Computed values

Crystal, Symmetry, Functional, Remark, Result, experiment
NH4NaMnP2O7·3H2O, Cc, r2SCAN+U and HSE06, signs depend on the cell's orientation, piezoelectric modulus d31 -0.4 pC/N; piezoelectric modulus d32 -2.9 pC/N; piezoelectric modulus d33 -3.4 pC/N; piezoelectric modulus d35 -1.1 pC/N, -
Pd₅Ti₂, "C2/c, #15", r2SCAN, -, number of electrons in occupied 3d states per Ti atom 2.7; Ti 3d-band center vs. EF (occupied states) -2.38 eV; number of electrons in occupied 4d states per Pd atom 9.3; Pd 4d-band center vs. EF (occupied states) -3.37 eV, -
LiCoC2O6, R-3, HSE06, -, theoretical min. direct gap 4.388 eV; modulus of rigidity (Hill average) 60.46 GPa; E_Hill 148.3 GPa; second-order elastic constant C11 285.9 GPa; second-order elastic constant C12 44.42 GPa; second-order elastic constant C13 26.20 GPa, -
tetraindium tritelluride, "Pnnm, #58", PBE, -, volume per atom 33.8 Å3/atom, volume 31.62 Å³/atom (diffraction)